crystal, space group, system, functional, remark, result, measured
monoclinic BaPt2Sn2, "P21/m, No. 11", -, r2SCAN, -, C55 36.4 GPa; C66 20.6 GPa; C15 5.6 GPa, -
triclinic CuMn2(PO4)2, "P-1, No. 2", -, r²SCAN+U, -, density 3.93 g cm⁻³; energy above the convex hull of competing phases -17 meV per atom, -
hexagonal Zr6SnBi2, "P-62m, No. 189", -, r2SCAN, -, bulk modulus 108 GPa, -
trigonal HfTa3C2, "P-3m1, No. 164", -, r2SCAN, -, hafnium 5d occupation number per atom 3.0; Hf 5d-band center vs. EF (occupied states) -2.45 eV; tantalum 5d occupation number per atom 3.8; Ta 5d-band center vs. EF (occupied states) -2.61 eV; carbon 2p occupation number per atom 3.3; C 2p-band center vs. EF (occupied states) -4.24 eV, -
triclinic C10H10Br2N2O3, "P-1, No. 2", -, r²SCAN+rVV10, -, bulk modulus 12 GPa, -
ZrSe2, R-3m, -, r²SCAN+SOC, "The undoped crystal's own electrons and holes change the coefficient by 10 μV/K or more up to 10¹⁹ per cm³ at 600 K and up to 10¹⁹ at 900 K, and the second set's often at heavier doping and lower temperature too. Those values, of which some even have their sign reversed, hang on the gap, and on giving electrons and holes the same relaxation time. r2SCAN usually makes a gap too narrow. HSE06 gives these bands a gap of 0.71 eV", undoped electrical conductivity over relaxation time at 300 K 0.00088 ×10¹⁸ per Ω m s; undoped electrical conductivity over relaxation time at 600 K 0.14 ×10¹⁸ per Ω m s; undoped electrical conductivity over relaxation time at 900 K 1.1 ×10¹⁸ per Ω m s, -
rhombohedral Sc4S, "R-3m, No. 166", -, HISS, -, lowest zone-center optical phonon frequency (negative if imaginary) 81.41 1/cm, -
PbSnO3/KNbO3 on Y0.5Bi0.5ScO3(001), -, -, a dielectric-dependent hybrid+SOC, -, VBO (PbSnO3 relative to KNbO3) 0.397 eV; computed energy gap of PbSnO3 3.19 eV; computed energy gap of KNbO3 2.91 eV, -
cubic NbCoSn, "F-43m, No. 216", -, r2SCAN, -, mean atoms-in-molecules (AIM) charge on Nb 1.13 e; mean atoms-in-molecules (AIM) charge on Co -1.02 e; mean atoms-in-molecules (AIM) charge on Sn -0.12 e, -
triclinic NaBi5O8, "P-1, No. 2", -, r2SCAN, -, density 7.89 g cm⁻³; energy above the convex hull of competing phases 11 meV per atom; cohesive energy Ec 3.84 eV atom⁻¹, -
ScMgHf2, P4mm, -, r2SCAN, -, ρ × λ (worst axis) 55.3 ×10⁻¹⁶ Ω m², -
Gd2YIrAu2In3, Amm2, -, r2SCAN, -, indium 5p occupation number per atom 2.3; In 5p-band center vs. EF (occupied states) -2.63 eV, -
orthorhombic ordered Sn0.5Ge0.5, "Pnnm, No. 58", -, r2SCAN, -, shear modulus μ 36 GPa; Young's modulus 88 GPa, -
monoclinic Ba4CuPdO6, "C2/m, No. 12", -, r2SCAN, without LO-TO splitting, highest-frequency Γ mode without LO–TO splitting 481 1/cm, -
tetragonal LiHg2AlS4, "I-4, No. 82", -, r2SCAN, -, me* 0.26 m_0, -
AgInSiSe4, I-4, "(001) surface, ending in half a plane of In over 2 Se, from the bulk band edges", r²SCAN+rVV10, -, surface IP 6.29 eV, -
rhombohedral Cd3In, "R-3m, No. 166", -, r²SCAN+rVV10, -, shear modulus μ 9 GPa; Young's modulus 25 GPa, -
orthorhombic ordered Ba1.5Sr0.5Ge, "Ibam, No. 72", hole transport, r²SCAN+SOC, "The undoped crystal's own electrons and holes change the coefficient by 10 μV/K or more up to 10¹⁹ per cm³ at 300 K, up to 10¹⁹ at 600 K and up to 10²⁰ at 900 K, and the second set's often at heavier doping and lower temperature too. Those values, of which some even have their sign reversed, hang on the gap, and on giving electrons and holes the same relaxation time. r2SCAN usually makes a gap too narrow. HSE06 gives these bands a gap of 0.24 eV", Seebeck coefficient S at T = 600 K and doping concentration 1e+18 cm⁻³ -33 μV K⁻¹; Seebeck coefficient S at T = 600 K and doping concentration 1e+19 cm⁻³ 102 μV K⁻¹; Seebeck coefficient S at T = 600 K and doping concentration 1e+20 cm⁻³ 175 μV K⁻¹; Seebeck coefficient S at T = 600 K and doping concentration 1e+21 cm⁻³ 48 μV K⁻¹, -
Cs2Al2Se3S, Pm, -, r²SCAN+D4, -, me* 0.35 m_0, -
rhombohedral PdInO2, "R-3m, No. 166", -, HSE06, -, lowest zone-center optical phonon frequency (negative if imaginary) 129.2 1/cm, -
2H-WSe2, "P63/mmc, No. 194", Cl replacing Se, r²SCAN+rVV10 with HSE06 band edges, -, unpaired-electron count n_unp at a net charge of +1 0.00; unpaired-electron count n_unp at a net charge of 0 1, -
thoreaulite (SnTa2O6), -, -, HSEsol, -, average volume per atom 12.7 Å³/atom, SnTa2O6 (Cc): volume 12.85 Å³/atom (diffraction)
CrB-type NbB, "Cmcm, No. 63", -, r2SCAN, -, niobium 4d occupation number per atom 4.1; Nb 4d-band center vs. EF (occupied states) -3.07 eV; boron 2p occupation number per atom 2.5; B 2p-band center vs. EF (occupied states) -4.32 eV, -
Zr2Rh on AlGaN2(000-1), -, -, r²SCAN with HSE06 band edges, this method failed its lab check, Schottky barrier Φn 2.33 eV; Schottky barrier Φp 1.85 eV, -
rhombohedral Rb3NbSe3Te, "R3m, No. 160", "neutral Rb self-interstitial, 32-atom supercell, elemental reference states", PET-OMat-S (machine-learned potential), -, defect formation enthalpy ΔHf -0.10 eV, -
Ag2PdSn, Amm2, -, PBEsol, -, lowest zone-center optical phonon frequency (negative if imaginary) -50.45 1/cm, -
CrU2N3, Immm, -, r2SCAN, -, ρ × λ (worst axis) 37.4 ×10⁻¹⁶ Ω m², -
tetragonal BeZnGe2As4, "I-4, No. 82", C replacing As, DD-RSH-CAM, -, acceptor level (-1/0) above Ev 0.03 eV; acceptor level (-1/0) below Ec 1.31 eV, -
Ba2Pa2O7, Fd-3m, -, r2SCAN, -, E_form -3.65 eV atom⁻¹, -
monoclinic ScGaAu2O6, "P2/m, No. 10", -, PBEsol, doubtful, static relative permittivity 29.2, -
trigonal TiMo3S6Te2, "P3m1, No. 156", "biaxial ε∥ = +0.8%, (0001) plane", HSE06+D3(BJ), -, computed bandgap 0.00 eV, -
HfOS, P213, Nb on Hf's site, HSE06, -, donor level (0/+1) above Ev 2.02 eV; donor level (0/+1) below Ec 1.99 eV; acceptor level (-1/0) above Ev 2.58 eV; acceptor level (-1/0) below Ec 1.43 eV, -